{"compound": "CsNa2SbO4", "space_group": "I-42m", "method": "r²SCAN", "⟨q_Bader⟩(Cs) [e]": 0.83, "⟨q_Bader⟩(Na) [e]": 0.88, "⟨q_Bader⟩(Sb) [e]": 2.75, "⟨q_Bader⟩(O) [e]": -1.34}
{"compound": "monoclinic potassium hexafluoroyttrate", "method": "GGA-PBE", "enthalpy of formation [eV per atom]": -3.34}
{"compound": "Ba2In4Ga3Al", "space_group": "P-4m2", "method": "r²SCAN", "magnitude of C_Q(Al) [MHz]": 6.99, "highest Al NQR frequency [MHz]": 2.10}
{"compound": "Ta5BSn3", "space_group": "P63/mcm", "method": "SevenNet-0 (machine-learned potential)", "mean atomic volume [Å³/atom]": 17.9}
{"compound": "GdZnGa", "space_group": "P63/mmc", "method": "r²SCAN", "average atomic basin volume of gadolinium from Bader analysis [Å³]": 18.7, "average atomic basin volume of zinc from Bader analysis [Å³]": 19.4, "average atomic basin volume of gallium from Bader analysis [Å³]": 23.3}
{"compound": "Ni6Pt5V", "space_group": "No. 71", "method": "r²SCAN", "Drude plasma energy ħΩ_p [eV]": 3.99, "square root of the mean-square Fermi velocity [×10⁵ m/s]": 2.78, "resistivity–mean free path product (ρλ) [×10⁻¹⁶ Ω m²]": 10.3, "minimum plasma energy ħω_p [eV]": 3.97, "ω_p,max [eV]": 4.01, "figure of merit ρλ along the optimal transport axis [×10⁻¹⁶ Ω m²]": 10.0}
{"compound": "SrCaO4", "space_group": "C2", "system": "+1.5% biaxial strain in the (001) plane", "method": "GGA-PBEsol", "min. optical phonon freq. at Γ (imag. as negative) [cm⁻¹]": 130.7, "average κ_L at room temperature [W/m·K]": 5.062, "κ_l,avg (300 K, no isotope scattering) [W/m·K]": 5.079}
{"compound": "AgBiSr", "space_group": "No. 109", "system": "P = 4 GPa", "experiment": "AgBiSr (P63/mmc) at ambient pressure: volume 29.10 Å³/atom (diffraction)", "method": "WC", "mean atomic volume [Å³/atom]": 28.2}
{"compound": "MoZr5", "space_group": "No. 12", "method": "r²SCAN", "elastic stiffness C46 [GPa]": -8.5}
{"compound": "Ta4Mn", "space_group": "I4/m", "method": "r2SCAN+rVV10", "density of states within about 0.2 eV of the Fermi energy [states/eV per atom]": 0.785}
{"compound": "Nd6NpO12", "space_group": "R-3", "method": "Boltzmann equation in r2SCAN", "fractional contribution of intermode tunnelling to κ_ph at room temperature from the phonon Boltzmann equation in r2SCAN [%]": 8.00, "mean fractional phonon linewidth ⟨Γ/ω⟩ at room temperature from r²SCAN [%]": 2.0}
{"compound": "Ag2HfPt", "space_group": "No. 139", "method": "MACE-MPA-0 (machine-learned potential)", "min. optical phonon freq. at Γ (imag. as negative) [cm⁻¹]": 96.94}
{"compound": "alpha-silver gallium oxide", "space_group": "No. 166", "system": "shear strain of +3% between the [11-20] and [0001] directions", "experiment": "unstrained AgGaO2 (α, delafossite, R-3m): band gap 2.38 eV", "method": "GGA-PBEsol", "calculated bandgap [eV]": 0.64}
{"compound": "KO6PtSr3", "space_group": "No. 167", "method": "r²SCAN", "4d-projected local density of states at the Fermi level per eV per strontium atom": 0.052, "5d-projected local density of states at the Fermi level per eV per platinum atom": 1.35, "2p-projected local density of states at the Fermi level per eV per oxygen atom": 0.41}
{"compound": "CdCN2 (01-12) with a ScNi2 (100) overlayer", "method": "r2SCAN+rVV10", "d_min (film–substrate) [Å]": 2.11, "interface dipole barrier [eV]": -0.559}
{"compound": "ordered Sr0.5Ca0.5PtGa2", "space_group": "No. 38", "method": "r²SCAN", "ρλ along the worst axis [×10⁻¹⁶ Ω m²]": 22.5}